First-principles data

According to rVV10, InPd₂Zn (Fm-3m) (remark: without LO-TO splitting) has a highest zone-center phonon frequency of 162 cm-1.
According to r²SCAN, ScAgSrSe₂S (Cmcm) (remark: without LO-TO splitting) has a highest zone-center phonon frequency of 283 cm-1.
According to r2SCAN+U, α-FeO₂H (remark: without LO-TO splitting) has a highest zone-center phonon frequency of 3349 cm-1. When it is measured, the highest zone-centre phonon is 3130 cm⁻¹ (powder, infrared).
At the r2SCAN+rVV10 level, CuSe₆F₂ (P-1) (remark: without LO-TO splitting) shows a highest zone-center phonon frequency of 561 cm-1.
According to PET-OMat-S (machine-learned potential), Sn₄PdPt (P4/mmm) (remark: without LO-TO splitting) has a highest zone-center phonon frequency of 151 cm-1.
At the PET-OMat-S (machine-learned potential) level, Co₂Li₅S₄Br (Imm2) (remark: without LO-TO splitting) shows a highest zone-center phonon frequency of 335 cm-1.
At the r²SCAN level, GaIn₄NAs₄ (I-4) (remark: without LO-TO splitting) shows a highest zone-center phonon frequency of 481 cm-1.
At the GGA-PBEsol level, Ir₂CaSiGe (I4mm) (under biaxial strain of +2% in the (100) plane, other dimensions fixed) (remark: without LO-TO splitting) shows a highest zone-center phonon frequency of 382 cm-1.
At the r²SCAN level, Sc₂As (P4/nmm) (remark: without LO-TO splitting) shows a highest zone-center phonon frequency of 303 cm-1.
At the GGA-PBEsol level, Sc₂ZnSeS₃ (Cm) (remark: without LO-TO splitting) shows a highest zone-center phonon frequency of 350 cm-1.
According to GGA-PBEsol, KGa2F7 (Cmmm) (remark: without LO-TO splitting) has a highest zone-center phonon frequency of 553 cm-1.
At the HSE06+D3(BJ) level, ZrHf₂S₂Se₄ (C2/m) ((001) biaxial strain, ε = -3%) (remark: without LO-TO splitting) shows a highest zone-center phonon frequency of 333 cm-1.
At the GGA-PBEsol level, ScRbTe₂ (R-3m) (ε = +1% along [1-100], all other strain components zero) (remark: without LO-TO splitting) shows a highest zone-center phonon frequency of 231 cm-1.
At the r²SCAN level, BiSeO (I4/mmm) (at 6 GPa) (remark: without LO-TO splitting) shows a highest zone-center phonon frequency of 424 cm-1.
According to HSE06, Mg₄KP₃ (R-3m) (remark: without LO-TO splitting) has a highest zone-center phonon frequency of 407 cm-1.
At the SevenNet-l3i5+D3(BJ) (machine-learned potential) level, C₁₈Br₆ (Fdd2) (at 4.5 GPa) (remark: without LO-TO splitting) shows a highest zone-center phonon frequency of 2180 cm-1.